Calculated properties

We ran DFT (r2SCAN) on Ga2Al2P3N [R3m] and found that its average volume per atom is 17.8 Å³/atom.

We ran r²SCAN+rVV10 on NaAcSn2Br8 [P2/m] and found that its average volume per atom is 35.2 Å³/atom.

We ran PET-MAD-S 1.6 (machine-learned potential) on WMoAuAl$_5$ [No. 25] and found that its average volume per atom is 15.1 Å³/atom.

We ran r²SCAN+U on Li3Cu4CoO8 [C2/m] and found that its average volume per atom is 8.9 Å³/atom.

When Hg$_3$CdS$_2$Se$_2$ [No. 35] is calculated with DFT (r2SCAN), the average volume per atom is 27.7 Å³/atom.

We ran vdW-DF-cx on MgSn2 [R32] and found that its average volume per atom is 24.9 Å³/atom.

When Ce$_2$TaWN$_6$ [No. 14] is calculated with DFT (r2SCAN), the average volume per atom is 12.4 Å³/atom.

Experiment gives MgZn2 (P63/mmc) a volume of 16.23 Å³/atom (diffraction). We ran DFT (r2SCAN) on η-MgZn$_2$ [No. 194] and found that its average volume per atom is 16.0 Å³/atom.

We ran r²SCAN+SOC on AcSBr [P4/nmm] (-1.2% uniaxial strain along [001]) and found that its average volume per atom is 31.9 Å³/atom.

Experiment gives CrPO4 (Imma) a volume of 11.74 Å³/atom (diffraction). When beta-CrPO$_4$ is calculated with r²SCAN+U, the average volume per atom is 10.3 Å³/atom.

We ran DFT (r2SCAN) on PtZnIn$_2$ [No. 194] and found that its average volume per atom is 19.3 Å³/atom.

We ran DFT (r2SCAN) on MoFe$_3$B$_4$ [No. 9] and found that its average volume per atom is 8.9 Å³/atom.

We ran DFT (r2SCAN) on AlTiTaO$_6$ [No. 102] and found that its average volume per atom is 10.3 Å³/atom.

When Mg$_2$AlSn [No. 11] is calculated with DFT (r2SCAN), the average volume per atom is 23.3 Å³/atom.

When V$_4$Mo$_3$O$_{19}$ [No. 11] (ISPIN = 1) is calculated with r²SCAN+rVV10, the average volume per atom is 13.6 Å³/atom.

We ran r²SCAN+rVV10 on Tl4Pu3TiS8 [R-3m] and found that its average volume per atom is 25.4 Å³/atom.

We ran DFT (PBEsol) on Nb2Ge [P-62m] and found that its average volume per atom is 16.7 Å³/atom.

When Cs$_2$BaSrAsSb [No. 25] is calculated with r²SCAN+rVV10, the average volume per atom is 45.9 Å³/atom.

We ran DFT (r2SCAN) on CaLaNi$_8$C$_2$ [No. 191] and found that its average volume per atom is 12.3 Å³/atom.

We ran r²SCAN+rVV10 on Sc(AsF$_6$)F$_2$ [No. 14] and found that its average volume per atom is 14.0 Å³/atom.

We ran r²SCAN+U+rVV10 on Li$_3$Mn$_2$Br$_8$ [No. 12] and found that its average volume per atom is 26.3 Å³/atom.

Measurements on Lu2AlSi2 (Immm) find a volume of 19.07 Å³/atom (diffraction). When Lu$_2$AlSi$_2$ [No. 71] is calculated with r²SCAN+SOC, the average volume per atom is 18.8 Å³/atom.

We ran DFT (r2SCAN) on AgCuBi [No. 12] and found that its average volume per atom is 21.8 Å³/atom.

When TiFePt$_{14}$ [No. 123] is calculated with DFT (r2SCAN), the average volume per atom is 15.1 Å³/atom.